Calculated properties

PBEsol+DMFT run on Y4NbN5 (space group I4), (110) surface, 5.3 Å film finished: Sommerfeld coefficient γ = 8.87 mJ/(mol K²)
PBEsol+DMFT run on Y2RhGe (space group Amm2, #38), at the lattice parameters of Y2AuGe finished: Sommerfeld coefficient γ = 7.196 mJ/(mol K²)
PBEsol+DMFT run on TiPd2Sn (space group I4/mmm), (100) surface, 4.3 Å film finished: Sommerfeld coefficient γ = 7.708 mJ/(mol K²)
PBEsol+DMFT run on Ni4BSi (space group P4/mmm, #123) finished: Sommerfeld coefficient γ = 5.952 mJ/(mol K²)
PBEsol+DMFT run on MgRh4Al3 (space group Cmmm), +0.5% biaxial strain in the (001) plane finished: Sommerfeld coefficient γ = 3.392 mJ/(mol K²)
PBEsol+DMFT run on Ta3Co4Al (space group P4/mmm, #123) finished: Sommerfeld coefficient γ = 19.104 mJ/(mol K²)
PBEsol+DMFT run on ScRu3C (space group Pm-3m, #221) finished: Sommerfeld coefficient γ = 7.280 mJ/(mol K²)
PBEsol+DMFT run on BaPd2Ga (space group R-3m) finished: Sommerfeld coefficient γ = 4.500 mJ/(mol K²)
PBEsol+DMFT run on TiAuIn2 (space group P4/mmm, #123) finished: Sommerfeld coefficient γ = 6.464 mJ/(mol K²)
PBEsol+DMFT run on CaFeRhP2 (space group I-4m2) finished: Sommerfeld coefficient γ = 10.555 mJ/(mol K²)
PBEsol+DMFT run on Co7Ag (space group Fmm2, #42) finished: Sommerfeld coefficient γ = 158.88 mJ/(mol K²)
PBEsol+DMFT run on SrNi2As2 (space group I4/mmm, #139) finished: Sommerfeld coefficient γ = 9.285 mJ/(mol K²) [lab value: Sommerfeld coefficient = 8.7 mJ/(mol K²) (from 0.7 to 3 K, from the heat capacity, on a single crystal)]
PBEsol+DMFT run on Nb8Co (space group I4/mmm, #139), (1 0 0)-oriented surface, 9.6 Å thick layer finished: Sommerfeld coefficient γ = 40.230 mJ/(mol K²)
PBEsol+DMFT run on Ti3RuZn4 (space group P4/mmm, #123) finished: Sommerfeld coefficient γ = 24.560 mJ/(mol K²)
PBEsol+DMFT run on Ni6Zn2N (space group P4/mmm) finished: Sommerfeld coefficient γ = 23.427 mJ/(mol K²)
PBEsol+DMFT run on Ni3In (space group Pm-3m), +1.8% shear strain between [110] and [001] finished: Sommerfeld coefficient γ = 26.788 mJ/(mol K²) [lab value: Ni3In (P63/mmc): Sommerfeld coefficient = 51.6 mJ/(mol K²) (with the phonons' share taken from Ni₃Sn, at a low temperature, from the heat capacity, on a sintered polycrystal)]
PBEsol+DMFT run on Sc4Nb4BiAs3 (space group Amm2, #38) finished: Sommerfeld coefficient γ = 19.54 mJ/(mol K²)
PBEsol+DMFT run on CaFeGe2 (space group Cmcm) finished: Sommerfeld coefficient γ = 23.616 mJ/(mol K²)
PBEsol+DMFT run on Mg2RhSi (space group P63/mmc, #194) finished: Sommerfeld coefficient γ = 2.080 mJ/(mol K²)
PBEsol+DMFT run on SrPbCu2O2S2 (space group P3m1) finished: Sommerfeld coefficient γ = 12.912 mJ/(mol K²)
PBEsol+DMFT run on TiTeH2 (space group R-3m), on the lattice of HfTeH2 finished: Sommerfeld coefficient γ = 2.308 mJ/(mol K²)
PBEsol+DMFT run on CaRhSi5 (space group P4/mmm, #123) finished: Sommerfeld coefficient γ = 5.033 mJ/(mol K²)
PBEsol+DMFT run on La2Rh2AlSi (space group P4mm, #99) finished: Sommerfeld coefficient γ = 6.486 mJ/(mol K²)
PBEsol+DMFT run on NbW3 (space group Immm, #71) finished: Sommerfeld coefficient γ = 3.548 mJ/(mol K²)
PBEsol+DMFT run on Ru2W3CN4 (space group P3m1, #156), at the lattice parameters of Ti2W3CN4 finished: Sommerfeld coefficient γ = 10.62 mJ/(mol K²)
PBEsol+DMFT run on HfTiN (space group P4/nmm) finished: Sommerfeld coefficient γ = 3.900 mJ/(mol K²)
PBEsol+DMFT run on alpha-TiPt, uniaxial strain ε = +4.5% along [001] finished: Sommerfeld coefficient γ = 5.584 mJ/(mol K²)
PBEsol+DMFT run on Mg3Cu3S4Te2 (space group P3m1, #156) finished: Sommerfeld coefficient γ = 17.09 mJ/(mol K²)
PBEsol+DMFT run on Sc3Ni2Zn (space group P4/mmm, #123) finished: Sommerfeld coefficient γ = 11.112 mJ/(mol K²)
PBEsol+DMFT run on Co11Pb3Si2 (space group P4/mmm, #123) finished: Sommerfeld coefficient γ = 249.6 mJ/(mol K²)
PBEsol+DMFT run on Ca2Co3Cu (space group R-3m) finished: Sommerfeld coefficient γ = 129.30 mJ/(mol K²)
PBEsol+DMFT run on Rb2MoI4Br2 (space group I4/mmm, #139) finished: Sommerfeld coefficient γ = 75.258 mJ/(mol K²)